Computed values

compound  space group  theory  result  experimental value
ZrW2O8  P213  BEEF-vdW  G (polycrystalline average) 31.0 GPa; polycrystalline elastic modulus E 82.8 GPa; isotropic Poisson ratio ν 0.335; elastic constant C11 132 GPa; elastic constant C12 59.6 GPa; elastic constant C13 59.6 GPa  C11 = 128.4 GPa (alpha, cubic, 300 K, resonant ultrasound), C12 = 75.5 GPa (0 K, resonant ultrasound)
Fe2As  P4/nmm  rVV10  G (polycrystalline average) 35.2 GPa; polycrystalline elastic modulus E 97.1 GPa; isotropic Poisson ratio ν 0.379; elastic constant C11 172 GPa; elastic constant C12 82.9 GPa; elastic constant C13 117 GPa  -
zinc-blende cadmium(II) selenide  -  r²SCAN+rVV10  G (polycrystalline average) 14.4 GPa; polycrystalline elastic modulus E 39.8 GPa; isotropic Poisson ratio ν 0.377; elastic constant C11 64.6 GPa; elastic constant C12 48.8 GPa; elastic constant C13 48.8 GPa  CdSe (F-43m): Young's modulus = 53 GPa (film, on GaSb (211)B substrate, nanoindentation); CdSe (P63mc): shear modulus = 15.29 GPa (polycrystal, 295 K, from pulse-echo speeds of sound), Poisson's ratio = 0.37
BaMnF4 (barium manganese tetrafluoride)  Cmc21, no. 36  vdW-DF2  G (polycrystalline average) 20.4 GPa; polycrystalline elastic modulus E 54.3 GPa; isotropic Poisson ratio ν 0.328; elastic constant C11 119 GPa; elastic constant C12 38.2 GPa; elastic constant C13 54.9 GPa  -
manganese(II) metasilicate clinopyroxene  -  rVV10  G (polycrystalline average) 39.4 GPa; polycrystalline elastic modulus E 102 GPa; isotropic Poisson ratio ν 0.297; elastic constant C11 126 GPa; elastic constant C12 54.3 GPa; elastic constant C13 60.1 GPa  -
normal spinel ZFO  -  PBE+U  G (polycrystalline average) 66.4 GPa; polycrystalline elastic modulus E 175 GPa; isotropic Poisson ratio ν 0.317; elastic constant C11 222 GPa; elastic constant C12 127 GPa; elastic constant C13 127 GPa  shear modulus = 62.5 GPa (single crystal, Hill average of ultrasonic elastic constants of Watanabe et al.), C11 = 250.5 GPa (ultrasonic phase comparison), C12 = 140.8 GPa (single crystal, ultrasonic)
orthorhombic perovskite samarium scandium oxide  -  DFT (PBE)  G (polycrystalline average) 81.5 GPa; polycrystalline elastic modulus E 209 GPa; isotropic Poisson ratio ν 0.284; elastic constant C11 291 GPa; elastic constant C12 111 GPa; elastic constant C13 118 GPa  -
MnAl2O4 spinel  Fd-3m  revPBE  G (polycrystalline average) 74.1 GPa; polycrystalline elastic modulus E 194 GPa; isotropic Poisson ratio ν 0.311; elastic constant C11 241 GPa; elastic constant C12 136 GPa; elastic constant C13 136 GPa  shear modulus = 88.7 GPa (single crystal, Brillouin scattering), C11 = 271.3 GPa (single crystal, Brillouin scattering), C12 = 164.8 GPa (single crystal, Brillouin scattering)
NbSe3 (niobium triselenide)  P21/m, no. 11  DFT-LDA  G (polycrystalline average) 26.9 GPa; polycrystalline elastic modulus E 68.7 GPa; isotropic Poisson ratio ν 0.275; elastic constant C11 60.8 GPa; elastic constant C12 21.5 GPa; elastic constant C13 34.0 GPa  Young's modulus = 250 GPa (298 K, along chain axis, vibrating reed)
bcc elemental iron  Im-3m, no. 229  rev-vdW-DF2  G (polycrystalline average) 92.4 GPa; polycrystalline elastic modulus E 242 GPa; isotropic Poisson ratio ν 0.308; elastic constant C11 301 GPa; elastic constant C12 164 GPa; elastic constant C13 164 GPa  shear modulus = 80.26 GPa (298 K, 99.9% Fe), Young's modulus = 197 GPa (bcc), Poisson's ratio = 0.29 (Armco iron), C11 = 233 GPa (single crystal, 293 K), C12 = 136 GPa (single crystal, 300 K)
beta-sodium tetrahydroborate  P42/nmc, no. 137  AM05  G (polycrystalline average) 9.80 GPa; polycrystalline elastic modulus E 24.8 GPa; isotropic Poisson ratio ν 0.266  -